Q: What does vdW-DF3-opt2 give for NaAs4O6Cl (Cm)?
A: The theoretical density is 3.66 g/cc and the formation energy ΔEcp relative to the most competing phases is 36 meV/atom.

Q: What does r2SCAN+U give for SrMnO₂ (P2₁/c)?
A: The theoretical density is 4.66 g/cc.

Task: estimate the PBE result for KBaBe₄As₄ (P4/mmm).
Answer: theoretical density 4.27 g/cc, formation energy ΔEcp relative to the most competing phases -35 meV/atom, cohesive energy Ec 3.42 eV/atom and DOS at the Fermi level 0.22 per eV per atom

Task: estimate the PBE result for KLa(CO₃)₂ (Pmc2₁).
Answer: theoretical density 3.35 g/cc, formation energy ΔEcp relative to the most competing phases 12 meV/atom and cohesive energy Ec 6.11 eV/atom

Task: estimate the r²SCAN result for BaCaRe₂N₄ (P4/mmm).
Answer: theoretical density 8.71 g/cc, cohesive energy Ec 5.37 eV/atom and DOS at the Fermi level 0.34 per eV per atom

Q: What does r²SCAN give for PbInBr₃ (R3c)?
A: The theoretical density is 4.83 g/cc and the cohesive energy Ec is 2.76 eV/atom.

Q: What does r2SCAN+rVV10 give for RbPd₂F₅ (Imma)?
A: The theoretical density is 5.18 g/cc, the formation energy ΔEcp relative to the most competing phases is 16 meV/atom and the cohesive energy Ec is 3.65 eV/atom.

Task: estimate the r²SCAN result for YScAu2Si2 (P-6m2).
Answer: theoretical density 8.55 g/cc, cohesive energy Ec 4.92 eV/atom and DOS at the Fermi level 0.194 per eV per atom

Q: What does r²SCAN give for Pa₁₄Ni₈Cu₄₂Al (P6̄)?
A: The theoretical density is 11.02 g/cc, the formation energy ΔEcp relative to the most competing phases is 23 meV/atom and the DOS at the Fermi level is 0.59 per eV per atom.

Q: What does PBEsol give for BaCd₂Sb₂ (P3̄m1)?
A: The theoretical density is 6.396 g/cc, the average nearest-neighbour interatomic distance is 2.995 Å, the unit-cell parameter a is 4.772 Å, the lattice parameter c is 7.973 Å and the average distance from the Ba site to its 6 nearest neighbors is 3.455 Å.
When it is measured, a = 4.77, c = 8.08 Å (single crystal, single-crystal X-ray diffraction).

Task: estimate the PBE result for BaAgAs (P6₃/mmc).
Answer: theoretical density 6.25 g/cc, formation energy ΔEcp relative to the most competing phases -89 meV/atom, cohesive energy Ec 3.27 eV/atom and DOS at the Fermi level 0.00 per eV per atom

Task: estimate the r²SCAN result for LuYNi (Pnma).
Answer: theoretical density 7.97 g/cc, formation energy ΔEcp relative to the most competing phases 25 meV/atom, cohesive energy Ec 4.64 eV/atom and DOS at the Fermi level 0.95 per eV per atom

Q: What does r²SCAN give for Mn₃Ni₂Ga (Pmmm)?
A: The theoretical density is 7.46 g/cc, the formation energy ΔEcp relative to the most competing phases is 44 meV/atom, the cohesive energy Ec is 3.88 eV/atom and the DOS at the Fermi level is 0.47 per eV per atom.

Task: estimate the r²SCAN result for CoRuBe₆ (P4/mmm).
Answer: theoretical density 5.04 g/cc, formation energy ΔEcp relative to the most competing phases 139 meV/atom, cohesive energy Ec 4.40 eV/atom and DOS at the Fermi level 0.34 per eV per atom

Task: estimate the r²SCAN result for Tl₂Pd₅Te₂Se₄ (C2/m).
Answer: theoretical density 8.50 g/cc, formation energy ΔEcp relative to the most competing phases 54 meV/atom, cohesive energy Ec 3.41 eV/atom and DOS at the Fermi level 0.28 per eV per atom

Task: estimate the r²SCAN result for ThBeB (P-6m2).
Answer: theoretical density 8.95 g/cc, formation energy ΔEcp relative to the most competing phases 114 meV/atom, cohesive energy Ec 5.53 eV/atom and DOS at the Fermi level 0.48 per eV per atom

Task: estimate the r2SCAN+U result for FeF₃ (Pnma).
Answer: theoretical density 3.57 g/cc
When FeF3 (hexagonal) is measured, the density is 3.52 g/cm³.

Q: What does r²SCAN give for LuCuSn (F4̄3m)?
A: The theoretical density is 9.31 g/cc, the formation energy ΔEcp relative to the most competing phases is -117 meV/atom, the cohesive energy Ec is 4.45 eV/atom and the DOS at the Fermi level is 0.13 per eV per atom.

Task: estimate the PBE result for DyAlGe (Cmcm).
Answer: theoretical density 7.10 g/cc, formation energy ΔEcp relative to the most competing phases -34 meV/atom and DOS at the Fermi level 0.28 per eV per atom

Task: estimate the r2SCAN+U result for Na₂Co₃Sb₂O₇ (P3).
Answer: theoretical density 4.49 g/cc

Q: What does r²SCAN give for Cu₂Zn₂S₃ (P3m1)?
A: The theoretical density is 4.75 g/cc, the formation energy ΔEcp relative to the most competing phases is 142 meV/atom, the cohesive energy Ec is 3.31 eV/atom and the DOS at the Fermi level is 0.03 per eV per atom.

Q: What does r2SCAN+rVV10 give for BaLa2Mo2O3N4 (I4/mmm)?
A: The theoretical density is 7.17 g/cc, the cohesive energy Ec is 6.19 eV/atom and the DOS at the Fermi level is 0.14 per eV per atom.

Q: What does PBEsol give for TaMo₂ (I4/mmm)?
A: The theoretical density is 12.88 g/cc, the average nearest-neighbour interatomic distance is 2.730 Å, the unit-cell parameter a is 3.169 Å, the lattice parameter c is 9.570 Å and the average distance from the Mo site to its 10 nearest neighbors is 2.825 Å.

Task: estimate the r²SCAN result for Sr₂WO₅ (C2/m).
Answer: theoretical density 6.73 g/cc, formation energy ΔEcp relative to the most competing phases -9 meV/atom and cohesive energy Ec 6.19 eV/atom